DFT results

ScCo3 [Pm-3m] by DFT-r2SCAN => maximum local moment m_max 1.52 μB, magnetisation μ0M 0.86 T, magnitude of the spin polarisation P at the Fermi energy 86 %, magnetic energy difference ΔE = E_other − EFM (lowest-energy other order) 124 meV per magnetic atom
zincblende ZnSe [F-43m], +1.5% isotropic strain within the (001) plane by DFT-PBEsol => density ρ 5.312 g/cm3, ⟨dNN⟩ 2.448 Å, minimum first-shell distance around Se 2.448 Å, longest Se bond length in the first coordination shell 2.448 Å, strain perpendicular to the (001) plane -1.821 %; vs experiment: unstrained ZnSe (F-43m): density 5.27 g/cm³ (300 K)
KYS2 [R-3m] by DFT-HSE06 => calculated band gap Eg 3.29 eV; vs experiment: KYS2 (R-3m): band gap 4.01 eV (doped, band edge in photoluminescence excitation)
Ba2Sb2O5 [P2_1/c], +2% isotropic strain within the (001) plane by DFT-PBE => calculated band gap Eg 1.83 eV
CsLuScCAs [P4mm], 1 + 1 superlattice by DFT-PBEsol => density ρ 4.834 g/cm3, ⟨dNN⟩ 2.608 Å, unit-cell parameter a 4.505 Å, c 14.89 Å, average bond length from Lu to its 2 closest atoms 2.337 Å, average bond length from Sc to its 2 closest atoms 2.302 Å
Li2PbBr4 [P4/mmm] by r2SCAN+rVV10 => formation energy per atom -1.30 eV/atom
Ca2NiCoN2 [Pmmm] by DFT-r2SCAN => density ρ 4.24 g/cm3, cohesive energy 4.58 eV/atom
BaCO3 [R3m], [0001] axis strained uniaxially by +1.5% by DFT-PBE => E(ε) − E(0) 0.272 meV atom⁻¹, uniaxial normal stress (compression negative) 0.369 GPa
KPH2Se2 [C2/c] by r2SCAN+rVV10 => formation energy per atom -0.50 eV/atom
BaAg3Sb2 [C2/m] by DFT-r2SCAN => calculated band gap Eg 0.00 eV
YOBr [P4/nmm] by DFT-HSE06 => calculated Eg (direct) 5.70 eV
Fe2NiGa inverse Heusler alloy by DFT-r2SCAN => density ρ 8.52 g/cm3, energy relative to competing phases 28 meV atom⁻¹, cohesive energy 4.39 eV/atom, total density of states (TDOS) at EF 0.41 per eV per atom
TiIn2 [I4/mmm] by DFT-PBE => formation energy per atom 0.02 eV/atom
Hg3SeTe2 (100) surface [I-4m2], 4.5 Å thick by DFT-r2SCAN => surface electron affinity (EA) 4.03 eV
MgZnBr4 [P2/m], lattice fixed to that of MgZnCl4 by rSCAN => calculated band gap Eg 3.86 eV
Ti2FeNi [Fm-3m] by DFT-PBE => net spin moment 0.00 μB/atom